Ba3Mo2O9 (space group R-3c) by r²SCAN → bulk modulus 77 GPa
α-cristobalite silicon(IV) oxide (space group P41212), holes by HSE06 with spin–orbit coupling → Seebeck coefficient at 300 K (doping 1e+18 per cm³) 595 μV/K, Seebeck coefficient at 300 K (doping 1e+19 per cm³) 398 μV/K, Seebeck coefficient at 300 K (doping 1e+20 per cm³) 216 μV/K, Seebeck coefficient at 300 K (doping 1e+21 per cm³) 119 μV/K
ordered In0.25Al0.75Sb (space group P3m1) by r²SCAN → volume 30.8 Å³ per atom
D022 VPt3 (space group I4/mmm) by GGA-PBEsol → volume 14.4 Å³ per atom [measured: volume = 14.36 Å³/atom (diffraction)]
YSe3 (space group Cmcm) by r2SCAN+rVV10 → elastic constant (C44) 15.8 GPa, elastic constant (C55) 70.3 GPa, elastic constant (C66) 15.7 GPa
YAu7Ga5 (space group Imm2) by r²SCAN → mean Bader charge (Y) 1.86 e, mean Bader charge (Au) -0.65 e, mean Bader charge (Ga) 0.54 e
BaMg(CO3)2 (space group R-3), Ba vacancy, in the growth that favours it most by r2SCAN with HSE06 band edges (remark: further charges may be stable) → formation energy with Fermi level at valence band top (charge -1) 3.78 eV, formation energy with Fermi level at valence band top (charge -2) 5.74 eV
Sr2CuAl (space group Amm2) by r²SCAN → shear modulus 13.0 GPa, Young's modulus 34.1 GPa, Poisson ratio 0.31, density 3.56 g/cm³, hydrostatic bulk modulus 29.8 GPa, universal anisotropy index 0.76
ScMg6Zn6 (space group Immm) by r²SCAN → shear modulus 45.2 GPa, Young's modulus 109 GPa, Poisson ratio 0.21, density 4.18 g/cm³, hydrostatic bulk modulus 62.6 GPa, universal anisotropy index 0.10
YBiSe3 (space group P21/m), n-type carriers by HSE06 with spin–orbit coupling → Seebeck coefficient at 600 K (doping 1e+18 per cm³) -520 μV/K, Seebeck coefficient at 600 K (doping 1e+19 per cm³) -325 μV/K, Seebeck coefficient at 600 K (doping 1e+20 per cm³) -152 μV/K, Seebeck coefficient at 600 K (doping 1e+21 per cm³) -37 μV/K
a-HfO2/GaHf interface by r2SCAN with HSE06 band edges (remark: a learned potential made the glass; doubtful) → hole barrier 4.187 eV
Y8SnBi3Te4 (space group R-3m), 119Sn nuclear gamma resonance (NGR) spectrum by r2SCAN+rVV10 → isomer shift against CaSnO3 or SnO2 (Sn) 1.83 mm/s, quadrupole splitting (Sn) -0.10 mm/s, field gradient Vzz (Sn) 1.24 ×10²¹ V/m², field gradient's asymmetry (Sn) 0.00
Zn2ScAsO6 (space group C2/c) by r²SCAN → electron density of states mass 0.38 m_e, effective density of conduction states at 300 K 5.8e+18 per cm³, distance to the next conduction band 1.37 eV, hole mass 3.0 m_e, hole density of states mass 11 m_e, effective density of valence states at 300 K 8.7e+20 per cm³
Y5Pd2Pt (space group I4/mcm) by r²SCAN → electrons outside the atoms per formula unit 0.02
VMo4Sn (space group Cmmm) by r²SCAN → volume 16.0 Å³ per atom
Bi2Si3O9 (space group P63/m), electrons by r2SCAN with spin–orbit coupling → Seebeck coefficient at 900 K (doping 1e+18 per cm³) -703 μV/K, Seebeck coefficient at 900 K (doping 1e+19 per cm³) -505 μV/K, Seebeck coefficient at 900 K (doping 1e+20 per cm³) -309 μV/K, Seebeck coefficient at 900 K (doping 1e+21 per cm³) -125 μV/K
calcium zirconium borate (space group R-3), wavelength: 589 by HSE06 with independent particles, at long wavelengths → long-wave refractive index by independent particles on HSE06's bands 1.74, long-wave birefringence by independent particles on HSE06's bands 0.067
Hf2CuB2 (space group Cmmm) by r²SCAN → calculated band gap 0.00 eV
Ti9InGa2N3 (space group P-3m1) by r²SCAN → density of states within about 0.4 eV of the Fermi level 1.059 states/eV per atom
Sr5In2N4 (space group Cmce) by r²SCAN → electrons outside the atoms per formula unit 0.15
FrAm(PO4)2 (space group C2/m) by HSE → calculated band gap 1.39 eV
cesium hexaiodotellurate(IV) (space group Fm-3m) by HSE → calculated least direct gap 2.13 eV, calculated band gap with spin-orbit coupling 1.57 eV, calculated least direct gap with spin-orbit coupling 1.84 eV [measured: optical gap = 1.59 eV (approximate, UV-visible diffuse reflectance)]
Fr4O5Te (space group I4) by r2SCAN+rVV10 → mean Bader charge (Fr) 0.85 e, mean Bader charge (O) -1.31 e, mean Bader charge (Te) 3.16 e
RbAuC2 (space group P4/mmm) by r²SCAN → mean Bader charge (Rb) 0.85 e, mean Bader charge (Au) 0.12 e, mean Bader charge (C) -0.49 e